{"compound": "rock salt SrS", "space_group": "Fm-3m", "system": "at 4 GPa", "method": "GW (G0W0@PBE)", "calculated smallest direct gap [eV]": 4.381, "experiment": "SrS (NaCl structure, Fm-3m) at ambient pressure: smallest direct gap = 4.83 eV (2 K, at X)"}
{"compound": "tetragonal Ti2ZrVN4", "space_group": "P4/mmm", "method": "PBEsol", "lowest zone-center optical phonon frequency (negative if imaginary) [1/cm]": 143.9}
{"compound": "zinc-blende SiGe", "space_group": "F-43m", "system": "-2.4% biaxial strain in the (001) plane, other dimensions held", "method": "LDA", "remark": "without LO-TO splitting", "maximum zone-center phonon frequency (no LO-TO splitting) [1/cm]": 439, "experiment": "Si0.5Ge0.5 (diamond-type random alloy, Fd-3m): highest zone-centre phonon = 490 cm⁻¹ (film, 300 K, Raman scattering)"}
{"compound": "B2 MgLa", "space_group": "Pm-3m", "method": "LDA", "density of states within about 0.2 eV of the Fermi energy [states/eV per atom]": 0.970, "avg. Fermi velocity v_F [10⁵ m/s]": 3.986, "direction-averaged ω_p [eV]": 4.093, "direction-averaged ρλ [10⁻¹⁶ Ω m²]": 13.34}